Sm on 4H-SiC(0001); r2SCAN with HSE06 band edges (remark: this method failed its lab check; 4f levels left out); E$_c$ − E$_F$ at the interface 1.43 eV; E$_F$ − E$_v$ at the interface 1.71 eV
Ca$_2$Pd$_6$As$_3$ in No. 189; SevenNet-0 (machine-learned potential); bulk modulus 84 GPa
SrCaFe$_4$Ge$_4$ in No. 65; PBEsol; D(E) averaged from about 0.2 eV below to about 0.2 eV above E$_F$ 0.882 states/eV per atom; near-E$_F$ spin polarization -60.56 %; arithmetic mean of the Voigt and Reuss shear moduli 50.05 GPa; Hill-averaged Young's modulus 128.4 GPa; highest spin magnetic moment among all atomic sites 1.104 μ_B; polycrystalline Poisson's ratio ν (Hill average) 0.283
CoPt in No. 8; r2SCAN; avg. Bader vol. (Co) 10.2 Å^3; avg. Bader vol. (Pt) 16.4 Å^3
IrCuAl$_4$ in No. 166; PBEsol; frequency of the lowest Γ-point optical mode (negative values denote imaginary frequencies) 92.61 1/cm; ρ$_{ph}$(300 K) in the ab plane 7.876 μΩ cm; ρ$_c$ (phonon-limited, 300 K) 11.21 μΩ cm; electron-phonon interaction constant lambda 0.326; electron MFP at 300 K 13.73 nm
Th2S3 in Pnma; MACE-MPA-0 (a learned potential that was trained on PBE), at its own relaxed structure and not DFT's; volume 23.2 Å3/atom [lab value: volume = 23.61 Å³/atom (diffraction)]
MgTiNi$_2$Sn$_2$ in No. 160; r2SCAN; ε$_2$^inter(3 eV) 19; ε$_2$^inter(5 eV) 9.6
GaAm$_3$O$_6$ in No. 36; HSE06; computed energy gap 2.67 eV
diamond-cubic Ge, Vac$_{Ge}$–In$_{Ge}$ center; HSE06 (remark: shallow levels aren't counted); maximum stable charge 0 e; most negative stable charge state -3 e
BaMg2WN4 in P3121; a fit to the RPA's screening (on r2SCAN's bands); inverse screening length 1.33 Å⁻¹
KLi$_3$Cu$_4$F$_{12}$ in No. 12; r2SCAN+U; E above hull 31 meV atom⁻¹; ρ 4.09 g/cm³
BiInTe$_3$ in No. 11; r2SCAN+rVV10 (remark: elastically unstable); C$_{44}$ 3.4 GPa; C$_{55}$ 2.0 GPa; C$_{66}$ -2.6 GPa; C$_{15}$ -0.3 GPa; C$_{25}$ 1.9 GPa; C$_{35}$ 0.6 GPa
Pd$_2$CuSn in No. 139, (010) biaxial strain, ε$_∥$ = -4.5%, ε$_⊥$ = 0; MACE-MPA-0 (machine-learned potential); frequency of the lowest Γ-point optical mode (negative values denote imaginary frequencies) 135.5 1/cm
U$_4$Ru$_7$B$_6$ in No. 229; r2SCAN; net magnetization 0.17 μB/atom
HfTiNi in No. 63; r2SCAN; volume 16.2 Å3/atom
Li$_2$Mg$_{12}$InGaS$_{16}$ in No. 123; r2SCAN; ρ 2.95 g/cm³; signed distance to the hull of all other phases (positive above) 31 meV atom⁻¹; cohesive energy E$_c$ 3.90 eV/atom
orthorhombic GeS in No. 62; r2SCAN+rVV10; shear modulus 24 GPa; Young's modulus (Y) 56 GPa
YSc5Al6 in Immm; r2SCAN; C$_{11}$ 174 GPa; C$_{12}$ 70.7 GPa; C$_{13}$ -8.3 GPa; C$_{22}$ 97.4 GPa; C$_{23}$ 67.8 GPa; C$_{33}$ 173 GPa
CsYHgSe$_3$ in No. 63; r2SCAN+rVV10; normalized first moment of the occupied Se 4p projected density of states about the VBM -1.77 eV
BaMnAlF$_7$ in No. 15; r2SCAN+U; shear modulus 30.1 GPa; Young's modulus (Y) 79.5 GPa; Poisson's ratio 0.32; ρ 4.53 g/cm³; B 73.8 GPa; universal elastic anisotropy index 0.39
Mg$_2$V$_2$O$_7$ in No. 2, H$_{i}$ center; r2SCAN with HSE06 band edges (remark: further charges may be stable); (+1/0) charge transition level above the VBM 2.88 eV; (+1/0) charge transition level below the CBM 1.44 eV
KYP$_2$Se$_6$ in No. 19; r2SCAN+rVV10; K 3p orbital occupancy per atom 6.0; normalized first moment of the occupied K 3p projected density of states about the VBM -13.02 eV; Y 4d orbital occupancy per atom 1.7; P 3p orbital occupancy per atom 3.0; Se 4p orbital occupancy per atom 4.5; normalized first moment of the occupied Se 4p projected density of states about the VBM -1.95 eV
Nb2Ta2CN3 in Pm; r2SCAN+D3(BJ)-ATM; volume 10.9 Å3/atom
Ho(OH)$_2$Cl in No. 11; r2SCAN+rVV10; bulk modulus 61 GPa